DFT results

r2SCAN+rVV10 gives 1T-CrTe2 (remark: the magnetic order is undecided) a net moment of 0.85 μB per atom. As measured, it has a saturation moment per atom of 0.7 μB (magnetisation).